DFT results

Within DFT (r2SCAN), tetragonal MnO (space group P4_2/mmc, #131) (remark: not the ground state) is found to have a near-Fermi-level density of states (DOS, window half-width ≈ 0.2 eV) of 0.454 states/eV per atom, an average vF of 3.473 10⁵ m/s, a spin polarization near the Fermi level of 31.95 % and a largest single-site spin moment (m_max) of 3.727 μB. In the lab, MnO (Fm-3m) shows an ordered moment of 4.61 μB (for Mn, at 2 K, by neutron diffraction, on a powder).

Within DFT (r2SCAN), tetragonal AlNiCo2 (space group P4/mmm, #123) (-2% [110] uniaxial strain) is found to have a near-Fermi-level density of states (DOS, window half-width ≈ 0.2 eV) of 0.653 states/eV per atom, an average vF of 2.592 10⁵ m/s, a spin polarization near the Fermi level of -62.82 %, a largest single-site spin moment (m_max) of 1.689 μB, a total energy per atom referenced to zero strain of 5.534 meV atom⁻¹ and a tension-positive uniaxial stress of -8.020 GPa.

Within DFT (r2SCAN), the (100) surface of Nb4VGe3 (space group I4/mcm) (10.0 Å film) is found to have a near-Fermi-level density of states (DOS, window half-width ≈ 0.2 eV) of 0.772 states/eV per atom.

Within DFT (r2SCAN), In3NAs2 (space group P3m1) (-2% biaxial strain in the (10-10) plane) is found to have a near-Fermi-level density of states (DOS, window half-width ≈ 0.2 eV) of 0.086 states/eV per atom, a total energy per atom referenced to zero strain of 6.551 meV atom⁻¹ and a mean in-plane stress (negative in compression) of -2.292 GPa.

trigonal GaAuTe2 (space group P3m1, #156) was studied in SOGGA11, where its near-Fermi-level density of states (DOS, window half-width ≈ 0.2 eV) equals 0.608 states/eV per atom.

Within DFT (r2SCAN), the (111) surface of Ca8Rh (space group Fm-3m) (12.7 Å film) (remark: doubtful) is found to have a near-Fermi-level density of states (DOS, window half-width ≈ 0.2 eV) of 0.931 states/eV per atom.

MoNi2Ru (space group P4/mmm) was studied in BLYP, where its near-Fermi-level density of states (DOS, window half-width ≈ 0.2 eV) equals 1.725 states/eV per atom and its average vF equals 2.403 10⁵ m/s.

Within DFT (PBEsol), orthorhombic CuPtWNb (space group Pmm2, #25) (under an applied pressure of 4 GPa) is found to have a near-Fermi-level density of states (DOS, window half-width ≈ 0.2 eV) of 0.687 states/eV per atom and an average vF of 3.887 10⁵ m/s.